Simulation summary

[DFT (r2SCAN)] BaIn2O4 [I41/amd]: lowest optical phonon at the zone centre (negative if imaginary) = 99.59 cm⁻¹, mean electronic relative permittivity = 4.024, long-wavelength refractive index (mean over directions) = 2.006, birefringence (extraordinary less ordinary index) = 0.000
[MACE-MPA-0 (machine-learned potential)] Au7Co [Fm-3m] (remark: not the ground state): lowest optical phonon at the zone centre (negative if imaginary) = 25.86 cm⁻¹
[DFT (PBEsol)] chalcostibite copper antimony disulfide, +1.5% axial strain in the [100] direction: lowest optical phonon at the zone centre (negative if imaginary) = 32.11 cm⁻¹, mean lattice thermal conductivity at 300 K = 3.120 W/(m K), mean lattice thermal conductivity at 300 K with a single isotope of each element = 3.131 W/(m K); vs experimental value: unstrained CuSbS2 (Pnma): thermal conductivity = 1.5 W/(m K) (300 K)
[HSE12] Ba3Sr3P3ICl2 [Cm]: lowest optical phonon at the zone centre (negative if imaginary) = 55.44 cm⁻¹
[hybrid DFT (HSE06)] CsRbK2Br4 [P2/m]: lowest optical phonon at the zone centre (negative if imaginary) = 34.01 cm⁻¹
[DFT (PBEsol)] NbAsS [Immm], -1.5% axial strain in the [001] direction: lowest optical phonon at the zone centre (negative if imaginary) = -64.53 cm⁻¹
[DFT (LDA)] KIrSe2 [R-3m]: lowest optical phonon at the zone centre (negative if imaginary) = 108.9 cm⁻¹
[DFT (PBEsol)] Mn3Fe2Pt [P3m1] (remark: not the ground state; doubtful): lowest optical phonon at the zone centre (negative if imaginary) = 70.70 cm⁻¹